Experiment gives Y4TiSi2O9F6 (Cmcm, 88 atoms per cell, diffraction) a unit cell volume of 1120 Å³.

Experiment gives YVO4 (I41/amd, 24 atoms per cell, powder XRD) a unit cell volume of 317 Å³.

Experiments find that ScInAu2 (Fm-3m, 16 atoms per cell) has a unit cell volume of 300 Å³.

Experiments find that ErPO4 (I41/amd, 24 atoms per cell, diffraction) has a unit cell volume of 282 Å³.

Experiments find that Cs3O (hexagonal, P63/mcm, 8 atoms per cell, single crystal, 298 K, X-ray diffraction) has a unit cell volume of 502 Å³.

Experiments find that H5C6NCl2O (P21/c, Z = 4, 173 K, diffraction) has a unit cell volume of 723 Å³.

Experiment gives Be2B (fluorite type, Fm-3m, 12 atoms per cell) a unit cell volume of 101 Å³.

Experiments find that ZnH6C4N3Cl (P21/c, 60 atoms per cell, 293 K, diffraction) has a unit cell volume of 687 Å³.

Experiment gives PuO2 (fluorite, Fm-3m, Z = 4) a unit cell volume of 156 Å³.

Experiments find that Na6CoS4 (P63mc, Z = 2, diffraction) has a unit cell volume of 473 Å³.

Experiment gives Co2MnO4 (cubic spinel, Fd-3m, Z = 8, powder XRD) a unit cell volume of 563 Å³.

Experiments find that ZnAg2H24C6I4N6 (P63, Z = 2, 293 K, diffraction) has a unit cell volume of 1030 Å³.

Experiment gives Ga4Bi2O9 (Pbam, Z = 2, 293 K, diffraction) a unit cell volume of 368 Å³.

Experiment gives C10H5ClF2N2OS (P-1, 44 atoms per cell, 296 K, diffraction) a unit cell volume of 546 Å³.

Experiments find that H11C5N (P21/c, Z = 4, 150 K, diffraction) has a unit cell volume of 546 Å³.

Experiments find that Co21Mo2B6 (Cr23C6 type (tau), Fm-3m, Z = 4) has a unit cell volume of 1160 Å³.